Calculations on In3HfF7 (space group Cm) with r2SCAN yield a Kurtz–Perry effective second-harmonic generation coefficient d_KP of 5.78 pm/V, a max. d_SHG (all polarizations parallel) of 13.2 pm/V and a Miller's ratio of 0.405 pm/V.
With r2SCAN+rVV10, we obtain for Tb7HfS12 (space group Pnnm) a volume of 21.2 Å^3/atom.
Calculations on LaNbMnGe2(100) (space group I-4m2) (film thickness 8.1 Å) with rev-vdW-DF2 yield a net magnetization of 0.37 μ_B/atom.
Calculations on LiCe2Ag3S6 (space group C2/m) with r2SCAN shifted to the HSE06 gap yield a zero-frequency electronic refractive index of 3.13, an electronic dielectric constant of 9.79, a refractive index at a wavelength of 589 nm of 3.35, an optical anisotropy Δn in the long-wavelength limit of 0.314, a birefringence (λ = 589 nm) of 0.618 and an energy at which direct absorption first reaches 1 per micrometre of 1.39 eV.
Calculations on Hg3BeTe4 (space group I-42m) with r2SCAN+rVV10 shifted to the HSE06 gap yield a zero-frequency electronic refractive index of 3.24, an electronic dielectric constant of 10.5, a refractive index at a wavelength of 589 nm of 3.92, an optical anisotropy Δn in the long-wavelength limit of 0.071, a birefringence (λ = 589 nm) of 0.117 and an energy at which direct absorption first reaches 1 per micrometre of 0.92 eV.
With r2SCAN+U, we obtain for Na3Ni5O10 (space group P-1) a calculated energy gap of 0.74 eV.
Calculations on Li6TlIrO6 (space group R-3m) with r2SCAN yield a compression modulus of 103 GPa.
Calculations on CrTiSe4 (space group P2/m) with r2SCAN+rVV10 yield an elastic constant C11 of 98.8 GPa, an elastic constant C12 of 22.2 GPa, an elastic constant C13 of 23.9 GPa, an elastic constant C22 of 109 GPa, an elastic constant C23 of 22.1 GPa and an elastic constant C33 of 33.6 GPa.
Calculations on SrVN2 (space group P2_1/c) with r2SCAN yield a bulk/shear modulus ratio of 2.60, a longitudinal elastic wave velocity (v_l) of 5.62 km/s, a v_t of 2.84 km/s, a v_m of 3.18 km/s, a T_D of 384 K and a minimum lattice contribution to the thermal conductivity of 1.0 W/m-K.
Calculations on Zn3STe2 (space group P3m1) (uniaxial [1-100] strain of +1%, laterally clamped) with AK13 yield a hole conductivity effective mass (directional harmonic mean) of 0.435 m₀.
Calculations on the (001) surface of Sc2Hf3Ge4 (space group P21/c) with r2SCAN yield an electron work function of 3.62 eV.
When LiCoO2 (R-3m) is measured, the shear modulus is 80 GPa (pulse-echo ultrasound), the Young's modulus is 198 GPa (pulse-echo ultrasound) and the Poisson's ratio is 0.24 (pulse-echo ultrasound). Calculations on HT-LCO with BEEF-vdW yield a modulus of elasticity in shear (isotropic) of 85.7 GPa, an isotropic Young's modulus of 215 GPa, an effective isotropic Poisson ratio of 0.253, a second-order elastic constant C11 of 339 GPa, a second-order elastic constant C12 of 93.8 GPa and a second-order elastic constant C13 of 62.7 GPa.